{"formula": "Fe2Co", "sg": "#139", "case": "neutral cobalt antisite on the iron site (Co_Fe), Co-rich limit, 27-atom supercell", "xc": "r2SCAN meta-GGA", "E_f [eV]": -0.14}
{"formula": "GaTaO4", "sg": "#65", "case": "uniaxially strained by +1% along [010]", "xc": "HSE06 hybrid DFT", "calculated E_g^dir [eV]": 3.659, "E_strained − E_unstrained [meV per atom]": 0.655, "tension-positive uniaxial stress [GPa]": 2.128}
{"formula": "Ag2CuAsS4", "sg": "#82", "xc": "MACE-MPA-0 (machine-learned potential)", "wavenumber of the lowest-lying optical phonon at the Brillouin zone centre (negative if imaginary) [cm^-1]": 31.87}
{"formula": "(010) MgCdSe2 surface", "sg": "#8", "case": "t_film = 8.5 Å", "xc": "HISS+SOC", "surface electron affinity (EA) [eV]": 3.62}
{"formula": "HgZnSeS", "sg": "Cc", "case": "-2.4% uniaxial strain along [010]", "xc": "Stillinger-Weber (force field)", "wavenumber of the lowest-lying optical phonon at the Brillouin zone centre (negative if imaginary) [cm^-1]": 77.48}
{"formula": "monoclinic double perovskite Sr2CoWO6", "case": "at a temperature of 300 K", "xc": "r²SCAN+U", "cubic anharmonicity of the forces at classical thermal amplitudes as a percentage of the harmonic term": 15, "percent 4-phonon contribution to τ⁻¹ of heat-carrying phonons": 9, "percentage contribution of tunneling to thermal conductivity": 13}
{"formula": "Ir2CoPt", "sg": "#99", "case": "two-up, two-down spin sequence", "xc": "rVV10", "remark": "doubtful", "energy relative to the state initialized with parallel spins [meV per Co atom]": 48.99}
{"formula": "(0001) HgSb2 surface", "sg": "#164", "xc": "r²SCAN+rVV10", "workfunction [eV]": 4.20}
{"formula": "KCeGeSe4", "sg": "#4", "xc": "r²SCAN+rVV10 shifted to the HSE06 gap", "calculated absorption onset relative to the band gap [eV]": 0.10, "direct absorption onset at α = 10 μm⁻¹ [eV]": 4.02, "optical absorption coefficient for vertical transitions at a wavelength of 589 nm [per μm]": 0.00, "ideal solar cell efficiency for a 0.5 μm thick absorber with direct absorption only [%]": 6.6}
{"formula": "BeZn3S4", "sg": "#215", "case": "uniaxially strained by +0.8% along [001]", "xc": "DFT-LDA", "wavenumber of the lowest-lying optical phonon at the Brillouin zone centre (negative if imaginary) [cm^-1]": 96.18, "one-third of the trace of the high-frequency dielectric tensor": 5.987, "directionally averaged long-wavelength refractive index": 2.447, "refractive index difference n_e − n_o": 0.009}
{"formula": "LaAu9Bi2", "sg": "#166", "xc": "r2SCAN meta-GGA", "zz component of the La electric-field-gradient tensor in its principal axis system [×10²¹ V/m²]": 8.15, "EFG asymmetry parameter η at the La site": 0.00, "magnitude of C_Q(La) [MHz]": 40.6, "maximum lanthanum nuclear quadrupole resonance (NQR) frequency [MHz]": 8.69, "zz component of the Bi electric-field-gradient tensor in its principal axis system [×10²¹ V/m²]": -13.5, "EFG asymmetry parameter η at the Bi site": 0.00}
{"formula": "CuHg2InSe4", "sg": "#8", "xc": "r2SCAN meta-GGA", "enthalpy of formation [eV atom⁻¹]": -0.39}
{"formula": "RbSO2F", "sg": "#11", "xc": "r2SCAN meta-GGA", "volume [Å³/atom]": 19.2, "experimental value": "volume 19.46 Å³/atom (diffraction)"}
{"formula": "C22H18N4O4", "sg": "P-1", "xc": "r²SCAN+rVV10 shifted to the HSE06 gap", "long-wavelength refractive index": 1.93, "high-frequency dielectric constant": 3.73, "index of refraction at 589 nm": 2.04, "optical birefringence (λ → ∞)": 0.539, "589 nm birefringence": 0.614, "direct absorption onset at α = 1 μm⁻¹ [eV]": 2.78}
{"formula": "NiCr3S6", "sg": "#148", "case": "at a temperature of 300 K", "xc": "r2SCAN meta-GGA", "remark": "metallic, and in good metals electrons carry most of the heat; the lattice part leaves out scattering by electrons, so may be too high", "a-axis lattice thermal conductivity of a single 100 nm grain [W m⁻¹ K⁻¹]": 4.3, "grain-interior phonon thermal conductivity parallel to b at 100 nm grain size [W m⁻¹ K⁻¹]": 4.3, "κ_L along c in a single 100 nm grain [W m⁻¹ K⁻¹]": 2.0}
{"formula": "In7AlO12", "sg": "#142", "xc": "r2SCAN meta-GGA", "mass per unit volume [g/cm3]": 6.65, "ΔE vs. competing phases [meV per atom]": 39, "cohesive energy E_c [eV atom⁻¹]": 4.70}
{"formula": "D022 VNi3", "case": "under biaxial strain of +1.5% in the (001) plane, other dimensions fixed", "xc": "r²SCAN+rVV10", "mean density of states in a window of roughly ±0.2 eV centred on E_F [states/eV per atom]": 0.627, "average electron speed at the Fermi level [10⁵ m/s]": 2.840, "E_strained − E_unstrained [meV per atom]": 7.778, "average in-plane stress (tensile positive) [GPa]": 7.592}
{"formula": "Cd2Mn3O8", "sg": "#12", "xc": "HISS", "remark": "not the ground state", "calculated band gap E_g [eV]": 3.89}
{"formula": "MgZn4Ga4", "sg": "#139", "xc": "r2SCAN meta-GGA", "reflectivity at 450 nm [%]": 87, "reflectivity at 550 nm [%]": 84, "reflectivity at 633 nm [%]": 82, "reflectivity at 650 nm [%]": 82}
{"formula": "SrCu2SiS4", "sg": "#121", "xc": "r2SCAN meta-GGA", "modulus of rigidity [GPa]": 23.1, "E-modulus [GPa]": 62.1, "negative ratio of transverse to axial strain": 0.34, "mass per unit volume [g/cm3]": 3.90, "bulk modulus [GPa]": 58.2, "universal anisotropic index": 1.4, "experimental value": "SrCu2SiS4 (phase not stated): density 3.825 g/cm³ (X-ray density, trigonal)"}
{"formula": "YWN3", "sg": "#11", "case": "yttrium antisite on the tungsten site (Y_W)", "xc": "r²SCAN with HSE06 band edges", "remark": "further charges may be stable", "number of unpaired electrons (q = +2)": 1, "number of unpaired electrons (q = +1)": 0.00, "number of unpaired electrons (q = -3)": 0.00}
{"formula": "(100) CdGa2SnAs4 surface", "sg": "#121", "xc": "r²SCAN+rVV10", "surface energy [J/m^2]": 0.85}
{"formula": "Ba4SrIn", "sg": "#123", "xc": "r2SCAN meta-GGA", "bulk modulus B [GPa]": 12}
{"formula": "PrPt4B", "sg": "P6/mmm", "case": "(10-11) surface, ending in Pt over Pt and 2 Pt", "xc": "r2SCAN meta-GGA", "workfunction [eV]": 4.98}
{"formula": "FeSi2", "sg": "Cmce", "case": "-1.5% biaxial strain in the (100) plane", "xc": "PBEsol0", "volume [Å³/atom]": 11.6, "experimental value": "unstrained FeSi2 (Cmce): volume 12.54 Å³/atom (diffraction)"}
{"formula": "C6H8MnN2O4S", "sg": "#63", "xc": "r²SCAN+rVV10", "m_h* along c [m_e]": 3.3, "m*_h,b [m_e]": 11, "a-axis hole effective mass [m_e]": 12}
{"formula": "Hf4ZrN4", "sg": "#87", "xc": "r2SCAN meta-GGA", "second-order elastic constant C11 [GPa]": 410, "second-order elastic constant C12 [GPa]": 123, "second-order elastic constant C13 [GPa]": 165, "second-order elastic constant C33 [GPa]": 423, "second-order elastic constant C44 [GPa]": 118, "second-order elastic constant C66 [GPa]": 144}
{"formula": "ZnGaON", "sg": "Pmc21", "xc": "r2SCAN meta-GGA", "remark": "without LO-TO splitting", "ω_max(Γ) [cm^-1]": 686}
{"formula": "CrGeSbO6", "sg": "#102", "xc": "r²SCAN+U", "average on-site plus induced spin moment μ_s per Cr [Bohr magnetons]": 3}
{"formula": "CoZnSnO4", "sg": "#74", "case": "neutral vacant zinc site (Va_Zn), 28-atom cell, μ_i = μ_i(pure element)", "xc": "DFT (PBEsol)", "remark": "doubtful", "E_f [eV]": 1.28}
{"formula": "CsMo2O3(PO4)2", "sg": "P21/c", "xc": "HSE06 hybrid DFT", "calculated band gap E_g [eV]": 2.49}
{"formula": "CaY2Ni4Al2", "sg": "#12", "xc": "r2SCAN meta-GGA", "volume [Å³/atom]": 18.3}